Computed values

GaNb3(PO4)6 (R3)
functional: r²SCAN
remark: without LO-TO splitting
top optical phonon: 1304 cm-1

amorphous Ti37Hf32Al31 oxide
functional: r2SCAN+rVV10
remark: a learned potential made the glass
harmonic heat capacity (500 K): 0.549 J/(g K)
harmonic heat capacity (600 K): 0.571 J/(g K)

monoclinic platinum tin sulfide (Pt$_{2}$SnS$_{6}$) (C2/m), N-on-S substitution, site 4i at 0.33 0 0.9
functional: HSE
transition level above valence band (0/-1): 1.12 eV
transition level below conduction band (0/-1): 0.80 eV

triclinic MgMn$_{2}$P$_{2}$O$_{8}$F$_{2}$ (P$\bar{1}$)
functional: r2SCAN+U
shear modulus: 58 GPa
Young's modulus: 144 GPa

monoclinic palladium gold selenide (Pd$_{8}$AuSe$_{2}$) (Cm)
functional: r²SCAN
elastic constant (C46): 8.4 GPa

triclinic (N$_{2}$H$_{5}$)$_{2}$(C$_{2}$N$_{8}$) (P$\bar{1}$)
functional: r2SCAN+rVV10 shifted to the HSE06 gap
onset of direct absorption at 1 per μm: 5.50 eV
calculated onset above band gap: 0.00 eV
onset of direct absorption at 10 per μm: 5.57 eV
direct absorption at 589 nm: 0.00 per μm
efficiency of an ideal solar cell 0.5 μm thick by direct absorption: 0.0 %

YSe(100) on a LuMg(100) substrate
functional: r2SCAN+rVV10
work of separation: 1.34 J/m²
shortest distance across: 2.71 Å
contact potential: -0.65 eV

triclinic rubidium gallium tin fluoride (RbGaSn$_{2}$F$_{8}$) (P$\bar{1}$)
functional: r2SCAN+rVV10
energy above hull: 19 meV/atom
cohesive energy: 4.23 eV/atom
density: 4.74 g/cm³
formation energy with spin-orbit coupling: -2.733 eV/atom

tetragonal intermetallic La$_{3}$YCu$_{4}$ (P4/mmm)
functional: r²SCAN
reflectance (450 nm): 54 %
reflectance (550 nm): 45 %
reflectance (633 nm): 50 %
reflectance (650 nm): 51 %

B35 SnCo(0001) surface, terminated by half a plane of Sn, with Co$_{3}$Sn beneath
functional: r²SCAN
surface energy: 1.09 J/m2

rhombohedral sodium scandium silver chloride (NaScAg$_{2}$Cl$_{6}$) (R3), at 6 GPa
functional: GGA-PBEsol
elastic constant C33: 60.57 GPa
elastic constant C44: 12.52 GPa
Poisson's ratio (Hill average): 0.438
longitudinal speed of sound in a polycrystal: 4.254 km/s
transverse speed of sound in a polycrystal: 1.411 km/s
elastic Debye temperature: 174.9 K

tetragonal intermetallic Ir$_{2}$HfAl (I4/mmm)
functional: PBEsol+SOC
highest phonon energy: 42 meV

amorphous Al64Y36 oxide
functional: r2SCAN+rVV10
remark: a learned potential made the glass
mean Born charge (Al): 2.73 e
mean Born charge (O): -2.03 e
mean Born charge (Y): 3.62 e

rhodonite (MnSiO3) (P-1)
functional: r2SCAN+U
remark: the magnetic order is undecided
largest atomic moment: 4.26 μB
magnetisation: 0.20 T
lead of parallel spins over the best other order: -6 meV per magnetic atom

monoclinic potassium titanium chloride (K$_{2}$TiCl$_{4}$) (C2/c)
functional: r2SCAN+U
bulk modulus: 16 GPa

hexagonal NiGe (nickel germanide) (P6$_{3}$/mmc)
functional: r²SCAN
colour CIELAB (L*): 81
colour CIELAB (a*): -6
colour CIELAB (b*): 5
colour CIELAB (C*): 8

6H-silicon carbide, +0.8% biaxial strain in the (0001) plane
functional: GGA-PBEsol
remark: without LO-TO splitting
top optical phonon: 923 cm-1
experimental value: unstrained SiC (3C (zinc blende), F-43m): highest zone-centre phonon = 797.5 cm⁻¹ (292 K, FTIR reflectance)

3R-tungsten disulfide (R3m), W-on-S antisite, site 3a at 0 0 0.42
functional: r2SCAN+rVV10 with HSE06 band edges
remark: further charges may be stable
unpaired electrons (charge +1): 1
unpaired electrons (charge -1): 1

monoclinic Zr$_{6}$C$_{2}$ON$_{3}$ (C2/m)
functional: r²SCAN
states at the Fermi level: 0.23 per eV per atom

monoclinic Ti$_{2}$I$_{3}$Cl$_{3}$ (Pm)
functional: HSE
calculated least direct gap: 2.33 eV
calculated band gap with spin-orbit coupling: 2.26 eV

monoclinic Tc$_{3}$Se$_{4}$I (P2$_{1}$/c)
functional: HSE
calculated least direct gap: 1.45 eV
calculated band gap with spin-orbit coupling: 1.27 eV
calculated least direct gap with spin-orbit coupling: 1.27 eV

Zr2V4Sn3C3 (C2/c)
functional: r²SCAN
mean Bader charge (Zr): 1.67 e
mean Bader charge (V): 1.20 e
mean Bader charge (Sn): -0.75 e
mean Bader charge (C): -1.96 e

monoclinic strontium scandium fluoride (SrSc$_{2}$F$_{8}$) (C2/m), native Sc interstitial
functional: r2SCAN with HSE06 band edges
emission width at 300 K (hole capture at charge +2): 0.86 eV

tetragonal copper aluminum tin selenide (CuAlSnSe$_{4}$) (I$\bar{4}$)
functional: r2SCAN+rVV10 and r2SCAN
remark: signs depend on the cell's orientation
piezoelectric stress coefficient (e14): 0.14 C/m²
piezoelectric stress coefficient (e15): 0.09 C/m²
piezoelectric stress coefficient (e31): 0.05 C/m²
piezoelectric stress coefficient (e36): 0.15 C/m²